Computed values

r²SCAN gives Co5Si2B in I4/mcm an average volume per atom of 9.9 A^3/atom. r²SCAN gives ScTaC2 in R3m an average volume per atom of 12.3 A^3/atom. HSE predicts that Cu3SbS4 in P-43m, No. 215 has an average volume per atom of 19.7 A^3/atom. As measured, Cu3SbS4 (I-42m) has a volume of 19.49 Å³/atom (diffraction). r²SCAN gives AgPSe in Pnma an average volume per atom of 22.8 A^3/atom. r²SCAN gives Sr2AuIn in P4/mmm, No. 123 an average volume per atom of 30.5 A^3/atom. PET-OMAD-S (machine-learned potential) predicts that L12 ScRh3 has an average volume per atom of 14.5 A^3/atom. Experimentally, ScRh3 (Pm-3m) has a volume of 14.83 Å³/atom (diffraction). r²SCAN gives Mn2Ag3 in P4/m, No. 83 an average volume per atom of 16.8 A^3/atom. r²SCAN gives LaFe4Si4 in I4/m, No. 87 an average volume per atom of 15.0 A^3/atom. r²SCAN predicts that La2Mg4PtAu in Amm2, No. 38 has an average volume per atom of 24.1 A^3/atom. PBE0 gives Ba4CaSnSi8B4O28 in Fmm2, No. 42 an average volume per atom of 13.6 A^3/atom. rVV10 gives ordered Zr0.25Ti0.75Te2 in R-3m, No. 166 (-0.5% strain applied along the [1-100] axis) an average volume per atom of 29.6 A^3/atom. GGA-PBEsol gives YPtP2 in I-4m2, No. 119 an average volume per atom of 18.1 A^3/atom.